Calculated properties

When BiBaLi (space group P-6m2) is calculated with HSE, the computed bandgap is 0.9 eV.
We ran HSEsol on NbS4 (space group I4/mcm) and found that its computed bandgap is 0.0 eV.
We ran r²SCAN on Ba2CuReO6 (space group Imm2) (no spin) and found that its computed bandgap is 0.6 eV.
When PbKCs2F5 (space group I4mm) is calculated with HSE, the computed bandgap is 5.9 eV.
When RbCl (space group Pm-3m) (+3% biaxial strain in the (111) plane) is calculated with HSE, the computed bandgap is 5.9 eV. Measurements on unstrained RbCl (NaCl type, Fm-3m) find a band gap of 8.2 eV.
We ran GW (G₀W₀@PBE) on B20 osmium monosilicide and found that its computed bandgap is 0.8 eV. When it is measured, the band gap is 0.34 eV (cubic FeSi type, 300 K).
When ordered In0.5Al0.5N (space group P3m1) is calculated with PBE0@PBE, the computed bandgap is 2.7 eV. Experiment gives In0.5Al0.5N (alloy, wurtzite, P63mc) an optical gap of 2.56 eV (film, sputtered on sapphire, degenerate n-type 10^20-10^21 cm-3, Burstein-Moss shifted).
When RhSbTe (space group P2_13) is calculated with r2SCAN+rVV10, the computed bandgap is 0.5 eV.
When CuAu-ordered Ga0.5Al0.5N is calculated with r²SCAN, the computed bandgap is 3.4 eV.
We ran r²SCAN on B19 IrMo (space group Pmma) and found that its computed bandgap is 0.0 eV. In the lab, it shows a band gap of 0 eV (a metal, no gap).
When La2BeO4 (space group Pnma) is calculated with DD-r2SCANH with spin-orbit coupling, the computed bandgap is 6.3 eV.
We ran r²SCAN on Zn2Pd2Ba (space group I4/mmm) and found that its computed bandgap is 0.0 eV.
We ran HSE06@PBE on a sheet of lead sulfide (PbS) (on the lattice of SnS) and found that its computed bandgap is 1.8 eV.
We ran SCC-DFTB (tight binding) on bcc silver and found that its computed bandgap is 0.0 eV. Experiment gives Ag (Fm-3m) a band gap of 0 eV (a metal, no gap).
When fluorite-type strontium chloride (space group Fm-3m) is calculated with GW (G₀W₀@LDA), the computed bandgap is 7.7 eV. Experiment gives it a band gap of 7.5 eV (Cl K and L2).
We ran HSE on Cd3LiCsTe4 (space group R3m) and found that its computed bandgap is 1.6 eV.
We ran r²SCAN on Ni2La9Sb8 (space group P31m) and found that its computed bandgap is 0.0 eV.
When wurtzite ZnSe (space group P63mc) is calculated with LDA, the computed bandgap is 1.4 eV. Experiment gives it a band gap of 2.8 eV (wurtzite, 0 K, direct).
We ran r2SCANh on Li2ZnBe2Se4 (space group P-4m2) and found that its computed bandgap is 3.4 eV.
When ordered Ge0.5Si2.5N4 (space group Pm) (+3% uniaxial strain along [010], other dimensions held) is calculated with HSE06@PBE, the computed bandgap is 4.9 eV.
When Ga5Cd2As5I4 (space group Imm2) is calculated with HSE, the computed bandgap is 0.7 eV.
When ScAlN2 (space group P-4m2) is calculated with HSEsol, the computed bandgap is 3.3 eV.
When InSeBr (space group Pmn21) is calculated with HSE, the computed bandgap is 2.5 eV.
We ran HSE on Pb2LiRbTe3 (space group P-6m2) and found that its computed bandgap is 1.6 eV.
When ordered Zr0.4Ti0.6N (space group I4/mmm) (+1.5% biaxial strain in the (001) plane) is calculated with r²SCAN, the computed bandgap is 0.0 eV.
When CdK4Sb2 (space group R-3m) (on the lattice of K4CdAs2) is calculated with GGA-PBEsol, the computed bandgap is 1.1 eV.
When AgLiCl4 (space group C2/m) is calculated with r²SCAN, the computed bandgap is 0.2 eV.
When Zn2CsAs2 (space group I4/mmm) is calculated with GGA-PBEsol, the computed bandgap is 0.0 eV.
When MgK2F4 (space group I4/mmm) is calculated with DD-r2SCANH, the computed bandgap is 12.8 eV.
We ran PW91 on NbTiCN (space group P4/mmm) and found that its computed bandgap is 0.0 eV.
We ran r2SCAN+rVV10 on CrNbSc2C3 (space group Cmcm) and found that its computed bandgap is 0.0 eV.
When Tl5Sm3 (space group Cmcm) is calculated with GGA-PBE (remark: 4f levels left out), the computed bandgap is 0.0 eV.